First-principles data

| compound | space group | system | functional | remark | result |
|---|---|---|---|---|---|
| ScPd5Ge | P4/mmm, no. 123 | - | DFT (r2SCAN) | - | magnetization M 0.00 μB per atom |
| Pm-3m RbAu(110) on R3m MoS2(0001) | - | - | r²SCAN+rVV10 | - | work of interfacial separation 0.40 J/m²; minimum interfacial distance 3.32 angstrom; interface dipole potential -1.56 eV |
| Ca2CdO3 | P-3m1, no. 164 | - | r²SCAN+rVV10 | - | formation energy -2.63 eV per atom |
| HgCdS2 | P-4m2 | - | r²SCAN+rVV10 and r²SCAN | signs depend on the cell's orientation | piezoelectric polarisation per unit strain, e15 -0.61 C/m²; piezoelectric polarisation per unit strain, e31 -0.47 C/m² |
| Gd11Y5O24 | C2, no. 5 | - | r²SCAN and HSE06 | - | static dielectric constant κ 13.6 |
| Cd2SSe | I41/amd | -1.5% biaxial strain in the (001) plane | CHGNet 0.3.0 (machine-learned potential) | without LO-TO splitting | highest phonon wavenumber at q = 0 (without LO–TO splitting) 142 cm⁻¹ |
| Ba3B2N4 | Pm-3m, no. 221 | - | an estimate of Ce³⁺'s light (r²SCAN+U ΔSCF and a learned potential's force constants) | - | Ce(III) luminescence Stokes shift (est.) 0.20 eV; est. emission FWHM per band (Ce³⁺ doublet, 300 K) 191 meV |
| Rb3La3PuS8 | R-3m | - | r²SCAN+rVV10 | - | conduction-band density-of-states effective mass 8.6 mₑ; conduction-band effective DOS at 300 K 6.3e+20 cm^-3; energy separation to the next conduction band of the same spin 0.10 eV; E_CBM(opposite spin) − E_CBM 1.12 eV; hole mass 2.1 mₑ; effective hole mass for density of states calculations 2.0 mₑ |
| GdAgGa2Al | I-4m2, no. 119 | - | PET-OMat-S (machine-learned potential) | without LO-TO splitting | highest phonon wavenumber at q = 0 (without LO–TO splitting) 253 cm⁻¹ |
| Hf3Pt4Bi4 | I-42m | - | r²SCAN + SOC | - | band gap Eg including spin-orbit coupling (r2SCAN) 0.31 eV |
| GeS2 | P4_2/nmc, no. 137 | 600 K | r²SCAN+rVV10 | - | grain-interior phonon thermal conductivity parallel to a at 100 nm grain size 13 W/(m K); κL ∥ b (within one 100 nm grain) 13 W/(m K); c-axis lattice thermal conductivity of a single 100 nm grain 0.45 W/(m K) |
| Zr2CuAl5 | Pbam, no. 55 | tantalum substitutional on zirconium, on 1 of 8 sublattice sites | hybrid DFT (HSE06) | - | density of electronic states g(E) within roughly 0.4 eV on either side of the Fermi level 0.214 states/eV per atom |
| EuAl2Ge | Pnma, no. 62 | - | DFT (r2SCAN) | - | Eu 5d PDOS per atom integrated over occupied states 1.8; Eu 5d-band center vs. EF (occupied states) -3.04 eV; Eu 4f PDOS per atom integrated over occupied states 6.8; Eu 4f-band center vs. EF (occupied states) -0.43 eV; Al 3p PDOS per atom integrated over occupied states 2.0; Al 3p-band center vs. EF (occupied states) -3.72 eV |
| Co18Ni14IrCu11 | R3m, no. 160 | (0001) face | DFT (r2SCAN) | - | adsorption energy of intact CH4 (r²SCAN) -0.07 eV |
| C23H14O3 | P-1 | - | r²SCAN+rVV10 | - | formation energy -0.07 eV per atom |
| Sc4BiSb2 | I-42d | - | DFT (r2SCAN) | - | D(EF) with spin-orbit interaction 0.35 per eV per atom |